Calculated properties

r2SCAN+SOC run on orthorhombic MgP2 (space group Cmce, orthorhombic) (remark: The undoped crystal's own electrons and holes change the coefficient by 10 μV/K or more up to 10¹⁸ per cm³ at 900 K, and the second set's often at heavier doping and lower temperature too. Those values hang on the gap, and on giving electrons and holes the same relaxation time. r2SCAN usually makes a gap too narrow. HSE06 gives these bands a gap of 1.30 eV) finished: intrinsic conductivity per unit relaxation time (σ/τ) at T = 600 K = 0.00024 ×10¹⁸ per Ω m s, intrinsic conductivity per unit relaxation time (σ/τ) at T = 900 K = 0.011 ×10¹⁸ per Ω m s
OFR2 run on orthorhombic RuNi2 (space group Immm, orthorhombic) finished: mass density = 10.56 g/cm^3, total DOS at the Fermi energy = 1.44 per eV per atom
r2SCAN+rVV10 run on tetragonal Zn2TeS (space group P4_12_12, tetragonal) finished: net spin moment = 0.00 μB per atom
Boltzmann equation in r2SCAN, with Ta's mass set to 49 run on wolframite InTaO4 (space group P2/c), temperature: 300, grain: 20, mass of: Ta, mass: 49.0 finished: r2SCAN Boltzmann-transport lattice thermal conductivity κ_lat at 300 K, averaged over x, y and z, with the mass of one element artificially changed = 11.53 W/m·K, lattice thermal conductivity along the most conductive direction at 300 K (BTE, r2SCAN, atomic mass of one element changed) = 14.40 W/m·K, smallest principal component of the lattice thermal conductivity tensor at 300 K from the Boltzmann transport equation with r²SCAN and a modified mass for one element = 8.61 W/m·K, lattice thermal conductivity anisotropy κ_max/κ_min at 300 K with one element's mass changed (BTE, r2SCAN) = 1.67, orientationally averaged lattice thermal conductivity κl at 300 K with monoisotopic elements and mass substitution on one species (Peierls–Boltzmann equation, r2SCAN) = 11.54 W/m·K, mean phonon Γ/ω at 300 K (r2SCAN BTE, atomic mass of one species altered) = 1.42 %
r2SCAN run on cubic AlIr2Mg (space group Fm-3m, cubic) (remark: metallic, and in good metals electrons carry most of the heat) finished: K/G = 1.72, longitudinal sound velocity = 5.33 km s⁻¹, shear wave velocity = 3.05 km s⁻¹, average sound velocity = 3.39 km s⁻¹, Debye characteristic temperature = 420 K, amorphous limit of the lattice thermal conductivity = 1.1 W/m·K
r2SCAN run on BeGaBO4 (space group I-4) finished: percentage of the positive CTE contribution offset by negative-Grüneisen modes at 300 K (r2SCAN) = 4 %, mean linear thermal expansion coefficient at 300 K within the full quasi-harmonic approximation (r2SCAN) = 3.4 ppm/K
r2SCAN+U run on triclinic V4O3F9 (space group P1, triclinic) finished: hole eff. mass (b direction) = 1.7 m₀
r2SCAN+U run on monoclinic ferrous metasilicate (space group P2_1/c, monoclinic) finished: volume per atom = 11.0 Å3/atom; vs observed: FeSiO3 (Pbca): volume = 10.94 Å³/atom (diffraction)
r2SCAN shifted to the HSE06 gap+SOC run on trigonal MoWTe2Se2 (space group P3m1, trigonal) finished: calculated energy difference ΔE (absorption onset minus band gap) = 0.86 eV, E_onset (direct absorption, α = 10/μm) = 1.67 eV, direct absorption coefficient at 589 nm = 25 per μm, maximum theoretical PV efficiency for a 0.5-micrometer-thick absorber (direct absorption only) = 5.6 %
r2SCAN+rVV10 shifted to the HSE06 gap run on rhombohedral gallium(III) sulfide (space group R-3m, rhombohedral) finished: calculated energy difference ΔE (absorption onset minus band gap) = 0.49 eV, E_onset (direct absorption, α = 10/μm) = 1.99 eV, direct absorption coefficient at 589 nm = 11 per μm, maximum theoretical PV efficiency for a 0.5-micrometer-thick absorber (direct absorption only) = 19.1 %
r2SCAN+SOC run on CoSb3 (space group Im-3), electrons (remark: The undoped crystal's own electrons and holes change the coefficient by 10 μV/K or more up to 10¹⁹ per cm³ at 600 K and up to 10²⁰ at 900 K, and the second set's often at heavier doping and lower temperature too. Those values, of which some even have their sign reversed, hang on the gap, and on giving electrons and holes the same relaxation time. HSE06 gives these bands a gap of 0.65 eV) finished: thermopower S with 1e+18 carriers/cm³ at 900 K = 103 μV K⁻¹, thermopower S with 1e+19 carriers/cm³ at 900 K = -95 μV K⁻¹, thermopower S with 1e+20 carriers/cm³ at 900 K = -378 μV K⁻¹, thermopower S with 1e+21 carriers/cm³ at 900 K = -203 μV K⁻¹
r2SCAN+rVV10 run on hexagonal Cr2AlC(0001)/rhombohedral YOF(0001) junction finished: smallest cross-interface atomic separation = 2.17 angstrom, interfacial dipole shift = 1.65 eV
HSE06 run on orthorhombic Fe2SrOS2 (space group Pmmn, orthorhombic) finished: calculated smallest direct band-gap energy Eg,dir = 2.53 eV, calculated band gap with SOC = 2.50 eV
HSE06 run on SrNb(BO3)2 (space group P-1) finished: calculated bandgap energy = 1.92 eV
HSE12s run on wurtzite beryllium oxide (space group P6_3mc, hexagonal), under uniaxial strain of -3.6% in the [1-100] direction, other dimensions fixed finished: calculated bandgap energy = 10.33 eV; vs observed: unstrained BeO (wurtzite, P63mc): band gap = 10.6 eV
r2SCAN+rVV10 run on C6H15CdN9O3 (space group Cc) finished: n-type DOS effective mass = 8.5 m₀, conduction band effective density of states Nc at 300 K = 6.2e+20 cm⁻³, energy offset of the second conduction band from the first = 0.00 eV, effective mass of holes = 43 m₀, density of states effective mass of holes = 14 m₀, valence-band effective DOS at 300 K = 1.3e+21 cm⁻³
HSE06 run on monoclinic AlMgCaNaSi4O12 (space group C2, monoclinic) finished: calculated bandgap energy = 7.14 eV
r2SCAN run on orthorhombic AgBa (space group Cmcm, orthorhombic) finished: mass density = 5.59 g/cm^3, atomisation energy per atom = 2.71 eV/atom, total DOS at the Fermi energy = 0.753 per eV per atom; vs observed: AgBa (FeB type, Pnma): density = 5.68 g/cm³ (X-ray diffraction)
r2SCAN run on tetragonal In3CuPd12 (space group P4/mmm, tetragonal) finished: interband ε2 averaged over 800–2500 nm = 49
r2SCAN+SOC run on orthorhombic SnBeAsP (space group I2_12_12_1, orthorhombic) (remark: The undoped crystal's own electrons and holes change the coefficient by 10 μV/K or more up to 10¹⁸ per cm³ at 900 K, and the second set's often at heavier doping and lower temperature too. Those values hang on the gap, and on giving electrons and holes the same relaxation time. r2SCAN usually makes a gap too narrow. HSE06 gives these bands a gap of 1.33 eV) finished: intrinsic S at 600 K = -14 μV K⁻¹, intrinsic S at 900 K = 3 μV K⁻¹
r2SCAN run on rhombohedral potassium niobate (space group R3m, rhombohedral), +1.5% [11-20]/[1-100] shear strain finished: static εr = 34.7; vs observed: unstrained KNbO3 (perovskite, Amm2): static permittivity = 700 (298 K)
SCAN run on tetragonal In2PbTe4 (space group I422, tetragonal) finished: harmonic mean of the directional hole effective masses = 0.546 m₀
r2SCAN run on hexagonal Be3W2Si (space group P6_3/mmc, hexagonal) finished: incompressibility = 240 GPa
HSEsol run on TaB (space group Cmcm), -0.8% biaxial strain in the (001) plane finished: calculated bandgap energy = 0.00 eV; vs observed: unstrained TaB (Cmcm): band gap = 0 eV (a metal, no gap)
r2SCAN run on tetragonal Sn4RuBa (space group I4/mcm, tetragonal) finished: occupation n_5p per Ba atom = 6.0, barium 5p band centre (filled states only, Fermi level at zero) = -14.04 eV, occupation n_4d per Ru atom = 7.7, ruthenium 4d band centre (filled states only, Fermi level at zero) = -1.81 eV, occupation n_5s per Sn atom = 1.5, tin 5s band centre (filled states only, Fermi level at zero) = -6.87 eV
r2SCAN run on monoclinic Al2C3 (space group C2/m, monoclinic) finished: density of electronic states g(E) within roughly 0.2 eV on either side of the Fermi level = 0.203 states/eV per atom
MACE-MPA-0 (machine-learned potential) run on orthorhombic barium peroxide (space group Immm, orthorhombic) finished: volume per atom = 18.7 Å3/atom; vs observed: BaO2 (I4/mmm): volume = 16.33 Å³/atom (diffraction)
r2SCAN run on Sc3CuGa2 (space group P-3m1) finished: C11 = 168 GPa, C12 = 60.6 GPa, C13 = 41.6 GPa, C33 = 181 GPa, C44 = 38.0 GPa, C14 = -23.3 GPa
r2SCAN+U run on Nd2CoMnO6 (space group P21/c), at 600 K finished: median mean free path Λ of thermal energy carriers = 26 nm, median vg of heat-carrying phonons = 3.1 km s⁻¹, median τ of heat-carrying phonons = 6.6 ps
r2SCAN+rVV10 run on orthorhombic C8H6Br2CdN4 (space group Cmcm, orthorhombic) finished: average Bader volume of Cd = 16.1 Å³, average Bader volume of C = 11.0 Å³, average Bader volume of N = 14.7 Å³, average Bader volume of H = 5.2 Å³, average Bader volume of Br = 36.1 Å³
r2SCAN run on Pd4Al3Ge (space group R3) finished: volume per atom = 14.6 Å3/atom
SevenNet-l3i5 (machine-learned potential) run on tetragonal Zn3S2Se (space group I-4m2, tetragonal), neutral O at an interstitial site, 30-atom supercell, referenced to the pure elements finished: formation enthalpy = 0.31 eV